First-principles data

Q: What does DFT-r2SCAN give for fcc Ni?
A: The mean linear thermal expansion (1000 K) is 12.1 ppm/K and the mean linear thermal expansion (1300 K) is 12.3 ppm/K.

Q: What does DFT-PBEsol give for ordered In$_{0.5}$Al$_{0.25}$Ga$_{0.25}$S (I$\bar{4}$2m)?
A: The lowest optical phonon at the zone centre (negative if imaginary) is 45.02 cm⁻¹.

Q: What does DFT-r2SCAN give for ScAgGaSn (Pmmm)?
A: The bulk modulus is 84 GPa.

Q: What does DFT-HSE06 give for ordered In$_{0.8}$Ga$_{0.2}$P$_{0.4}$Sb$_{0.6}$ (R3m)?
A: The energy of formation is -0.22 eV/atom.

Task: estimate the DFT-r2SCAN result for TaNb$_{12}$Pt$_3$ (Pmmm).
Answer: elastic constant (C11) 377 GPa, elastic constant (C12) 126 GPa, elastic constant (C13) 125 GPa, elastic constant (C22) 382 GPa, elastic constant (C23) 120 GPa and elastic constant (C33) 375 GPa

Q: What does r2SCAN+U+rVV10 give for TlFeCl$_3$ (C2/m)?
A: The electrons per atom (filled shells, Tl 6s) is 2.0, the band centre from the valence band top (filled shells, Tl 6s) is -3.37 eV, the electrons per atom (filled shells, Tl 6p) is 0.7, the electrons per atom (filled shells, Fe 3d) is 6.2, the band centre from the valence band top (filled shells, Fe 3d) is -3.51 eV and the electrons per atom (filled shells, Cl 3p) is 5.5.

Q: What does DFT-r2SCAN give for Ti$_3$RuO$_8$ (Immm) (remark: In frozen waves, with the same functional and other k-points, the mode nearest to the one at 33i cm⁻¹ lies at 15i, so that frequency is doubtful)?
A: The percent change of axes for 1 percent of volume (a) is 0.23, the percent change of axes for 1 percent of volume (b) is 0.39 and the percent change of axes for 1 percent of volume (c) is 0.38.

Task: estimate the r2SCAN+rVV10 result for NaMgAlIrO6 (C2).
Answer: bulk modulus 68 GPa

Q: What does r2SCAN+rVV10 give for a P6$_3$/mcm Hf$_5$Si$_3$(10$\bar{1}$1)/P6$_3$/mmc Ho(0001) stack?
A: The work of separation is 3.01 J/m², the shortest distance across is 2.79 Å and the contact potential is 0.576 eV.

Q: What does DFT-r2SCAN give for V$_2$AlC MAX phase?
A: The shear modulus is 139 GPa and the Young's modulus is 333 GPa.
In experiments on it, the shear modulus is 116 GPa (polycrystal, ultrasonic speeds of sound) and the Young's modulus is 283 GPa (211 MAX phase).

Q: What does DFT-r2SCAN give for RuOsSi$_4$ (Cmce)?
A: The density is 7.97 g/cm³, the energy above competing phases is -1 meV/atom and the cohesive energy is 6.02 eV/atom.

Task: estimate the DFT-PBEsol result for Mo$_4$CoGaS$_8$ (F$\bar{4}$3m).
Answer: volume 16.8 Å³/atom

Q: What does r2SCAN+rVV10 give for P63/mmc Ti(10-10) on I41/amd ZrSiO4(110)?
A: The shortest distance across is 2.14 Å and the interface dipole is -0.193 eV.

Task: estimate the r2SCAN+rVV10 shifted to the HSE06 gap result for RbInPaCl$_6$ (P$\bar{3}$1c).
Answer: refractive index at 589 nm (across c) 1.76 and refractive index at 589 nm (along c) 1.72

Task: estimate the r2SCAN shifted to the HSE06 gap result for HoAuSn (F$\bar{4}$3m).
Answer: direct absorption at 589 nm 49 per μm and efficiency of an ideal solar cell 0.5 μm thick by direct absorption 0.4 %

Q: What does DFT-HSE06 give for rock-salt InTe (+2.4% (111) biaxial strain) (remark: doubtful)?
A: The energy relative to the unstrained cell is 5.274 meV/atom.

Task: estimate the DFT-HSE06 result for the (11-20) surface of Rb3Cr(OH)6 (R-3c) (ending in 2 Rb over 2 O, from the bulk band edges).
Answer: surface electron affinity 0.13 eV

Task: estimate the DFT-r2SCAN result for LiZn2GaS4 (I-42m) (-1.6% biaxial strain in the (100) plane).
Answer: energy relative to the unstrained cell 2.758 meV/atom and mean in-plane stress, positive in tension -1.404 GPa

Task: estimate the r2SCAN+SOC result for valence-band holes in Sr$_5$SnSe$_6$ (C2/m).
Answer: Seebeck coefficient at 300 K (doping 1e+18 per cm³) 688 μV/K, Seebeck coefficient at 300 K (doping 1e+19 per cm³) 490 μV/K, Seebeck coefficient at 300 K (doping 1e+20 per cm³) 295 μV/K and Seebeck coefficient at 300 K (doping 1e+21 per cm³) 110 μV/K

Task: estimate the DFT-r2SCAN result for NiRhCu$_2$ (P4mm).
Answer: mean interband ε2 from 800 to 2500 nm 63

Q: What does r2SCAN+rVV10 give for CrGeTe$_6$ (C2/m)?
A: The sizes of spin moments (with spin-orbit coupling, Cr) is 3.06 μB and the net spin moment (with spin-orbit coupling) is 2.78 μB per formula unit.

Task: estimate the r2SCAN+rVV10 result for CrAsS$_3$ (Pnma) (T = 600 K).
Answer: lattice thermal conductivity 3.1 W/(m K), isotopically pure lattice thermal conductivity 3.1 W/(m K), lattice thermal conductivity in 100 nm grains 2.6 W/(m K), lattice thermal diffusivity 1.5 mm²/s, isochoric heat capacity 2.07 MJ/(m³ K) and heat capacity weighted anharmonic linewidth percent of frequency 2.7

Task: estimate the DFT-r2SCAN result for HfAuZn3 (Pnma).
Answer: interband ε2 (0.5 eV) 85, interband ε2 (0.75 eV) 47, interband ε2 (1 eV) 42, interband ε2 (1.25 eV) 36, interband ε2 (1.5 eV) 31 and interband ε2 (2 eV) 25

Q: What does r2SCAN with HSE06's shift give for a-Zn-Sn-In-Ge-O (cation ratio Zn:Sn:In:Ge = 58:25:10:7) (remark: a learned potential made the glass)?
A: The refractive index at 633 nm is 2.067.